First-principles data

r²SCAN+rVV10 with HSE06 band edges predicts that a tellurium monovacancy in tetragonal CsLiHgTe₂ (I4̄m2) (at the defect's most favorable μ limit) has a formation energy at the VBM for charge state +2 of -0.12 eV, a formation energy at the VBM for charge state 0 of 0.99 eV, a formation energy at the VBM for charge state -1 of 2.26 eV and a formation energy at the VBM for charge state -2 of 3.54 eV.

r²SCAN+U gives HTB-ferric fluoride (calculated at 300 K) an upper cut-off frequency enclosing 50% of the integrated spectral thermal conductivity κ(ω) of 79 1/cm and an upper cut-off frequency enclosing 90% of the integrated spectral thermal conductivity κ(ω) of 347 1/cm.

PBEsol predicts that orthorhombic HfZr₂Rh₆Ga₃ (Immm) has a volume of 15.2 A^3/atom.

r2SCAN predicts that tetragonal Nb₅Ir₄Pt (P4/mmm) has an absorptive part of the interband relative permittivity at 3 eV of 24 and an absorptive part of the interband relative permittivity at 5 eV of 14.

r2SCAN gives orthorhombic KSi₂N₃ (Cmc2₁) a potassium 3p occupation number per atom of 5.9, an occupied K 3p band centre relative to the VBM of -12.79 eV, a silicon 3p occupation number per atom of 1.2, an occupied Si 3p band centre relative to the VBM of -5.30 eV, a nitrogen 2p occupation number per atom of 4.6 and an occupied N 2p band centre relative to the VBM of -3.66 eV.

r²SCAN+rVV10 predicts that a Fm3̄m Co₂MnSi(211)/C2/c Y₂SiO₅(111̄) junction (remark: this method failed a lab check: work of separation) has a work of separation of 1.41 J m-2.

r2SCAN gives tetragonal lithium scandium oxide (I4₁/amd) a Li-projected ⟨ω_ph⟩ of 328 1/cm, a Sc-projected ⟨ω_ph⟩ of 302 1/cm and an O-projected ⟨ω_ph⟩ of 412 1/cm.

r2SCAN gives orthorhombic ordered RuGa₀.₇₅Al₀.₂₅ (Pmmm) an absorptive part of the interband relative permittivity at 3 eV of 11 and an absorptive part of the interband relative permittivity at 5 eV of 5.5.

r2SCAN predicts that tetragonal Fe₅Ge₂As₂ (P4₂/m) has a theoretical density of 7.46 g/cm^3, a cohesive energy per atom of 4.10 eV atom⁻¹ and a density of states at the Fermi level of 0.465 per eV per atom.

r²SCAN+rVV10 predicts that an I4/mmm In(101)/Pm3̄m ScPt₃(100) junction, fit 2 has a work of separation of 3.29 J m-2, a shortest interatomic distance across the interface of 2.68 angstrom and a contact potential difference Φ(In) − Φ(ScPt₃) of -1.31 eV.

r2SCAN predicts that rhombohedral MgMnIn₄S₈ (R3m) (calculated at 600 K) has an intragrain lattice thermal conductivity along a for a grain size of 100 nm of 1.5 W/m-K, an intragrain lattice thermal conductivity along b for a grain size of 100 nm of 1.5 W/m-K and a κ_L along c in a single 100 nm grain of 1.5 W/m-K.

r2SCAN gives cubic HfRh₃B (Pm3̄m) a fraction of incident sunlight absorbed by an opaque specimen of 47 %, a visible light transmittance of a 10 nm film of 28 % and an average interband ε₂ between 800 and 2500 nm of 26.

r2SCAN predicts that a Zr₂Pd/c-BN(110) Schottky junction has an interface energy of 2.21 J m-2.

r2SCAN predicts that KPd2F5 (Pnma) has a net magnetic moment μ of 0.00 μB/atom.

r²SCAN+rVV10 gives a Fd3̄m YIr₂(100)/Im3̄m Nb(100) junction a work of separation of 5.00 J m-2, a shortest interatomic distance across the interface of 2.47 angstrom and a contact potential difference Φ(YIr₂) − Φ(Nb) of 1.18 eV.

HSE06 gives orthorhombic WMo₅Ir₄Pt₂ (Pmm2) a DOS within ~0.4 eV of E_F of 0.493 states/eV per atom.

PBEsol predicts that L12 TiCo3 (Pm-3m) (-0.75% uniaxial strain along [111]) (remark: doubtful) has a unit cell dimension a of 3.526 angstrom, a theoretical density of 8.511 g/cm^3, a maximum first-shell Ti–neighbour separation r_max of 2.495 angstrom and an average transverse strain of -0.506 %. Measurements on unstrained TiCo3 (Pm-3m) find a = 3.614 Å (diffraction).

r2SCAN predicts that chalcopyrite CuGaSe2 (I-42d) has a single-crystal elastic constant C11 of 96.5 GPa, a single-crystal elastic constant C12 of 55.8 GPa, a single-crystal elastic constant C13 of 56.6 GPa, a single-crystal elastic constant C33 of 96.8 GPa, a single-crystal elastic constant C44 of 44.1 GPa and a single-crystal elastic constant C66 of 44.5 GPa.

r²SCAN+rVV10 predicts that a Fm3̄m TaC(100)/P6/mmm ZrB₂(101̄1) junction, fit 3 has a work of separation of 2.77 J m-2, a shortest interatomic distance across the interface of 1.60 angstrom and a contact potential difference Φ(TaC) − Φ(ZrB₂) of -0.486 eV.

PET-MAD-S 1.6 (machine-learned potential) predicts that BePb2SnTe4 (P2/m) has a softest optical mode frequency at q = 0 (negative if unstable) of -187.9 1/cm.

r2SCAN gives ZrMoSi (P-62m) (remark: doubtful) an intrinsic resistivity at 300 K of 140.2 μΩ cm.

r²SCAN+U+rVV10 shifted to the HSE06 gap predicts that rhombohedral Rb₂TlVI₆ (R3̄) has a calculated absorption edge offset above E_g of 0.16 eV, an energy at which direct absorption first reaches 10 per micrometre of 2.85 eV, an absorption coefficient at 589 nm from direct transitions of 2.7 per μm and an ideal solar conversion efficiency of a 0.5 micron thick PV cell without phonon-assisted absorption of 20.7 %.

PBEsol predicts that monoclinic LiNaBi₂Te₄ (P2/m) has an incompressibility of 31 GPa.

MACE-MPA-0 (machine-learned potential) predicts that rhombohedral LiNbSe₃ (R3̄) has an elastic tensor component C44 of 13.10 GPa, a maximum phonon frequency at Γ (simulation cell) of 298.9 1/cm, a VRH Poisson's ratio of 0.280, a longitudinal sound speed in the polycrystalline material of 2.807 km/s, a transverse elastic wave velocity in the polycrystal of 1.552 km/s and an elastic-constant Debye temperature T_D of 182.2 K.